At the HSE12s level, As1 Cs1 Rb2 (#225) shows a volume of 39.5 Å3/atom.
At the r²SCAN level, Cu1 Pd6 Zn2 (#136) shows a DOS(EF) of 0.21 per eV per atom.
According to r2SCAN+rVV10, As3 Ba5 H1 (#193) has a ΔE(VB1–VB2) of 0.45 eV.
According to r²SCAN, I1 Mo2 (#164) has a ΔEf of 1.33 eV/atom.
According to r²SCAN, Ge1 La3 Zn3 (#44) has a Drude plasma energy ħΩ_p of 2.21 eV, a Fermi velocity vF (rms) of 2.51 ×10⁵ m/s, a ρ0 × λ of 27.7 ×10⁻¹⁶ Ω m², a minimum plasma frequency of 0.80 eV, a largest intraband plasma frequency of 2.71 eV and a ρλ along the most favorable axis of 18.2 ×10⁻¹⁶ Ω m².
According to r²SCAN, Li1 O12 P4 Sm1 (#15) has a low-frequency dielectric constant of 6.1.
According to r²SCAN, α-ZnP2 (P43212) has a frequency of the highest phonon mode of 481 cm⁻¹, an average phonon wavenumber of 265 cm⁻¹, a Debye temperature from the mean phonon frequency of 509 K, a largest gap in the vibrational density of states (VDOS) of 55 cm⁻¹, a vibrational zero-point energy of 49.3 meV atom⁻¹ and a heat capacity per unit mass at constant volume and 298 K of 0.502 kJ/(kg K). In experiments on ZnP2 (P43212), the Debye temperature is 465 K (α).
At the r²SCAN level, Ge1 O2 (#60) shows a convex hull distance ΔE_hull of 19 meV atom⁻¹, an E_coh per atom of 4.99 eV/atom and a calculated density of 6.27 g/cm³. In experiments on Ge1 O2 (phase not stated), the cohesive energy is 5.01 eV per atom (heats of formation) and the density is 4.228 g/cm³ (298 K).
According to r²SCAN, the (11-20) surface of Y3CuSnS7 (P63) (ending in half a plane of Cu2Sn2S2 over YS2, from the bulk band edges) has a valence band maximum below the vacuum level of 5.98 eV.
At the GGA-PBEsol level, Cd8 S6 Se1 Te1 (#6) shows a calculated bandgap of 0.85 eV.
At the r²SCAN level, CaPd2In2 (P21/m) shows a volume of 21.7 Å3/atom.
According to HSE, Mo1 O5 V1 (#85) has a spin magnetic moment of V of 0.66 μB. Experimentally, it has an ordered moment of 0.41 μB (for V, 2 K, neutron powder diffraction).
According to r²SCAN, AgAu2Zn2 (P4/mbm) has a shortest Au–Zn bond length of 2.59 Å and a shortest Ag–Au bond length of 2.89 Å.
According to r²SCAN, Ca3 Co1 Ga3 Ge2 (#189) has a volume of 19.9 Å3/atom.
At the r²SCAN level, Ga3 La4 Rh1 (#25) shows an average Bader volume of La of 25.8 Å3, an average Bader volume of Rh of 27.6 Å3 and an average Bader volume of Ga of 27.5 Å3.
According to r²SCAN, Cu3 Si1 (#223) has a bulk modulus of 164 GPa.
According to strained cells' levels (r2SCAN, without spin-orbit coupling), CuGaSeS (I212121) has an electron deformation potential of 6.9 eV.
At the GGA-PBEsol level, B4 Co1 Fe1 Ni6 (#38) (under 8 GPa) shows a net spin moment of 0.19 Bohr magnetons per atom.
At the r2SCAN+rVV10 level, Ca1 In1 Sb1 (#63) shows a bandgap calculated with spin–orbit coupling (SOC) of 0.00 eV.
According to r2SCAN+rVV10, K1 Mg1 Se3 Y1 (#63) has a shortest Mg–Se bond length of 2.51 Å, a shortest Y–Se bond length of 2.88 Å and a shortest K–Se bond length of 3.32 Å.
According to r²SCAN, a random alloy of CoAl0.233Zr0.767 (Pm-3m) has an alloy formation energy relative to the end members of 23.2 meV atom⁻¹, a ΔH_mix/[x(1 − x)] of 0.260 eV per shared site, a total spin moment per atom of 0.40 Bohr magnetons per atom, a calculated density of 7.28 g/cm³ and an excess volume over the linear Vegard interpolation between end members of 1.3 %.
At the PET-MAD-S 1.6 (machine-learned potential) level, Li2HgSiSe3Te (Cm) shows a G_VRH of 16.03 GPa, a Young's modulus (Voigt–Reuss–Hill average) of 41.54 GPa, a Poisson's ratio (Hill) of 0.296, a polycrystalline longitudinal sound velocity of 3.350 km/s, a polycrystalline transverse sound velocity of 1.804 km/s and a Debye temperature derived from elastic moduli of 203.5 K.
According to r2SCAN+rVV10 with HSE06 band edges, As vacancy in MgGa2SnAs4 (I-42m) (in the growth that favours it most) has a formation energy for EF in the middle of the band gap of 2.01 eV.
At the SevenNet-l3i5+D3(BJ) (machine-learned potential) level, BaCaGe4O10 (P1) shows a bulk modulus of 110 GPa.